DFT results

LDA gives Na₆PdSn₂ [R3̄m, #166] a net moment of 0.00 μB per atom.
r2SCAN+rVV10 gives MgSb [Pnma] a unscreened plasma energy of free electrons of 5.52 eV, a least unscreened plasma energy over polarisations of 0.86 eV, a lowest plasmon of 13.45 eV, a sunlight absorbed by an opaque piece of 53 % and a width of hyperbolic range of 1.82 eV.
r²SCAN predicts that an aluminum-on-cadmium substitution (next to 1 S and 3 Te) in CdS₃TeZn₃ [P3m1, #156] (1 in 6) has a lattice constant a of 3.973 Å, a lattice constant c of 26.79 Å, a mean distance from the doped site to its 4 nearest neighbours of 2.522 Å and a change in volume per atom of -0.187 %.
Measurements on Bi2O2Se (I4/mmm) at ambient pressure find a volume of 18.49 Å³/atom (diffraction). LDA predicts that bismuth oxyselenide (Bi₂O₂Se) [I4/mmm, #139] (at 5 GPa) has a volume of 16.8 Å³ per atom.
r²SCAN gives InMgZn₂ [Amm2, #38] a volume of 18.9 Å³ per atom.
r²SCAN gives Hf₁₈.₄Zr₁₁.₂Al₄.₄O₆₅.₉ glass (remark: a learned potential made the glass) a static dielectric constant of 19.369.
r²SCAN predicts that AgPPd₅ [P4/mmm, #123] has an absorption of a small sphere in water (400 to 700 nm) of 18 μm²/μm³ and an absorption of a small sphere in water (700 to 1350 nm) of 5.1 μm²/μm³.
r²SCAN gives SrZrGeO5 [C2/c] an electrons per atom (filled shells, Zr 4d) of 1.7, a band centre from the valence band top (filled shells, Zr 4d) of -2.71 eV, an electrons per atom (filled shells, Ge 4s) of 0.5, a band centre from the valence band top (filled shells, Ge 4s) of -6.64 eV, an electrons per atom (filled shells, Ge 4p) of 1.0 and a band centre from the valence band top (filled shells, Ge 4p) of -3.78 eV.
MACE-MPA-0 (machine-learned potential) predicts that HI₂K [C2/c, #15] (remark: doubtful: it relaxed to a cell whose proportions differ from the given one's by over 8%) has an energy of formation of -0.87 eV per atom.
r2SCAN+U gives Cu₇O₁₉V₆ [P1̄, #2] an elastic constant (C44) of 44.3 GPa, an elastic constant (C55) of 43.6 GPa, an elastic constant (C66) of 34.3 GPa, an elastic constant (C14) of -5.6 GPa, an elastic constant (C15) of -6.0 GPa and an elastic constant (C16) of -8.5 GPa.
r2SCAN+rVV10 predicts that S₅TeTi₃ [P31m, #157] has an energy of formation of -1.46 eV per atom.
r²SCAN gives Ag₂Au₃Ga [C2/c, #15] an elastic constant (C11) of 138 GPa, an elastic constant (C12) of 103 GPa, an elastic constant (C13) of 110 GPa, an elastic constant (C22) of 166 GPa, an elastic constant (C23) of 107 GPa and an elastic constant (C33) of 141 GPa.
rev-vdW-DF2 gives Pb₅S₃Se₃Sn [P4/mmm, #123] an energy of formation of -0.59 eV per atom.
r2SCAN+rVV10 with HSE06 band edges predicts that an antimony-on-selenium substitution in gamma-gallium selenide (site 3a at 0 0 0.29, in the growth that favours it most) has a formation energy with Fermi level at valence band top (charge 0) of 1.45 eV and a formation energy with Fermi level at valence band top (charge -1) of 1.59 eV.
r²SCAN gives KSrAsO₄·8H₂O [I4₁md, #109] a bulk modulus of 41 GPa.
r²SCAN predicts that AlRhPdZn [Imm2] has a theoretical band gap of 0.00 eV.